DFT (r2SCAN) gives La<sub>2</sub>Au<sub>3</sub>InAl<sub>4</sub> (P-4m2, no. 115) (remark: metallic, and in good metals electrons carry most of the heat) a B/G of 2.03, a compressional wave velocity of 4.31 km s⁻¹, a v<sub>t</sub> of 2.35 km s⁻¹, a mean sound speed of 2.62 km s⁻¹, a Debye temperature θ<sub>D</sub> of 282 K and a κ<sub>min</sub> of 0.65 W/m·K. DFT (r2SCAN) predicts that VMoAl (Cmcm, no. 63) has a σ<sub>abs</sub>/V for a small spherical nanoparticle in water at λ = 400–700 nm of 10 μm²/μm³ and a σ<sub>abs</sub>/V for a small spherical nanoparticle in water at λ = 700–1350 nm of 3.9 μm²/μm³. HSE06+D3(BJ) predicts that SnPt<sub>3</sub>S<sub>6</sub>Se<sub>2</sub> (P3m1, no. 156) has a calculated energy band gap of 0.55 eV. DFT (r2SCAN) predicts that BaMg<sub>2</sub>Ga (P4/nmm, no. 129) has a formation energy of -0.22 eV atom⁻¹. r2SCAN+rVV10 with HSE06 band edges gives the F<sub>S</sub> defect in Cs<sub>2</sub>Ba<sub>3</sub>Cu<sub>2</sub>Sb<sub>2</sub>S<sub>10</sub> (C2/m, no. 12) (site 8j at 0.17 0.26 0.23) a zero-phonon line for hole capture in charge state -2 of 1.58 eV, a lattice reorganization energy λ (h⁺ capture, initial q = -2) of 0.70 eV, a mean phonon energy of the q → q + 1 hole-capture transition with q = -2 of 13 meV, a lower-bound Huang-Rhys factor for capture of a hole by the defect with charge -2 of 52.8, a classical NMP hole-capture barrier (initial charge state -2) of 0.28 eV and a PL band maximum ħω_max for radiative capture of a VBM hole in charge state -2 of 0.89 eV. r2SCAN+U predicts that Sm2Mo2O7 (I41/a) (remark: 4f levels left out; 4f moments left out) has a dE_g/dP of -11.6 meV/GPa, a calculated hydrostatic deformation potential of the gap (dE_g/dlnV) of 2.26 eV, a calculated dE_g^dir/d ln V of 1.37 eV, a logarithmic derivative of the magnetic moment with respect to volume of 0.16 and a bulk modulus −V(∂P/∂V) of 195 GPa. DFT (r2SCAN) predicts that a (113)-oriented surface of SmCoGa<sub>5</sub> (P4/mmm, no. 123) (no spin) has a WF of 3.97 eV. r2SCAN+U gives Sr<sub>2</sub>FeHfO<sub>6</sub> (Fm-3m, no. 225) a σ<sub>abs</sub>/V for a small spherical nanoparticle in water at λ = 400–700 nm of 4.3 μm²/μm³ and a σ<sub>abs</sub>/V for a small spherical nanoparticle in water at λ = 700–1350 nm of 26 μm²/μm³. In the lab, Cu2S (monoclinic low chalcocite, P21/c) shows a smallest direct gap of 1.28 eV (nanostructure, film, UV-visible reflectance). hybrid DFT (HSE06) gives Cu2S (P43212) a calculated smallest direct gap of 1.95 eV. DFT (r2SCAN) gives YMg<sub>2</sub>Zn<sub>10</sub> (Fmmm, no. 69) a real part of the dielectric constant at a wavelength of 633 nm of -15 and an absorptive part ε<sub>2</sub> of the complex permittivity for 633 nm light of 36. DFT (LDA) predicts that PbCd<sub>2</sub>Te<sub>3</sub> (Imm2, no. 44) has a CBM effective mass of 0.25 mₑ. DFT (r2SCAN) predicts that MoNiIr (Imm2, no. 44) has an average volume per atom of 13.4 A^3/atom. DFT (r2SCAN) gives HfMoZr<sub>4</sub>N<sub>6</sub> (Pm, no. 6) (+2.4% uniaxial strain along [001]) a lattice constant a of 5.512 Å, a b of 3.194 Å, a lattice parameter c of 8.020 Å, a calculated density of 8.507 g/cm3, a mean nearest-neighbour (NN) spacing of 2.240 Å and a shortest center-to-vertex distance in the Zr coordination polyhedron of 2.242 Å. HSE12 predicts that the neutral V<sub>Hf</sub> defect (site 1 of 2) in Hf<sub>3</sub>Zr<sub>4</sub>N<sub>7</sub> (C2/m, no. 12) (42-atom cell) has an electronic density of states near the Fermi level (within about 0.4 eV) of 0.232 states/eV per atom. PET-OMat-S (machine-learned potential) predicts that IrNi<sub>4</sub>CuAl<sub>4</sub> (Cm, no. 8) (-3% biaxial strain in the (100) plane) has an average volume per atom of 11.9 A^3/atom. r2SCAN+rVV10 predicts that C<sub>12</sub>H<sub>12</sub>Na<sub>2</sub>O<sub>14</sub>Rb<sub>2</sub> (P-1, no. 2) has an energy above the convex hull of 122 meV atom⁻¹, a cohesion energy of 4.92 eV atom⁻¹ and a calculated density of 2.21 g/cm3.